DFT results

According to r2SCAN+U, Co(VO)2(PO4)2·4H2O (P-1) has a square root of the per-axis mean-square displacement (MSD) of Co at 298 K of 0.108 angstrom, a square root of the per-axis mean-square displacement (MSD) of V at 298 K of 0.074 angstrom, a square root of the per-axis mean-square displacement (MSD) of H at 298 K of 0.179 angstrom, a square root of the per-axis mean-square displacement (MSD) of P at 298 K of 0.077 angstrom and a square root of the per-axis mean-square displacement (MSD) of O at 298 K of 0.112 angstrom.

At the G₀W₀@HSE06 with spin-orbit coupling level, Al$_{6}$MoTi (P4/mmm) shows a signed inversion gap at the G0W0 level (negative when bands are inverted) of -1.95 eV and a G₀W₀ margin of the topological class of 0.04 eV.

At the r2SCAN level, MnV3Se6 (R3) shows a shear modulus μ of 39.5 GPa, a modulus of elasticity of 102 GPa, a Poisson's ratio of 0.29, a mass density of 5.55 g/cm^3, a bulk modulus (K) of 79.2 GPa and a universal anisotropy index A^U of 0.29.

At the r2SCAN level, the (331) face of cubic hafnium oxide (terminated by O over Hf) shows an O surface-atom displacement along the outward normal, referenced to the slab center of 0.01 angstrom.

According to r2SCAN, NpTl$_{4}$O$_{5}$ (I4/m) has an electron density-of-states effective mass of 8.8 m_0, an effective DOS N$_{c}$ (T = 300 K) of 6.5e+20 cm^-3, a separation between the lowest conduction band and the next one of the same spin of 0.00 eV, a m$_{h}$ of 1.0 m_0, a valence band DOS mass of 1.9 m_0 and a N$_{v}$ at 300 K of 6.5e+19 cm^-3.

At the r2SCAN+rVV10 level, Ba6Pt2IBr3 (C2/m) shows a plasma frequency of 1.81 eV, a √⟨v_F²⟩ of 3.52 ×10⁵ m/s, a resistivity–mean free path product (ρλ) of 55.7 ×10⁻¹⁶ Ω m², a lowest Drude plasma frequency of 0.59 eV, a plasma frequency along the direction where it is highest of 2.71 eV and a resistivity–mean free path product along the best axis of 24.2 ×10⁻¹⁶ Ω m².

According to r2SCAN+U, CoBaLiF$_{6}$ (P2$_{1}$/c) has a volume per atom of 13.1 Å^3/atom. Experiment gives CoBaLiF6 (P21/c) a volume of 13.24 Å³/atom (diffraction).

According to HSE06, Al5As4Sb (Imm2) (+2.4% biaxial strain in the (001) plane) has a longest center-to-vertex distance in the Al coordination polyhedron of 2.666 angstrom and an ε$_{⊥}$ (normal to the (001) plane) of -2.333 %.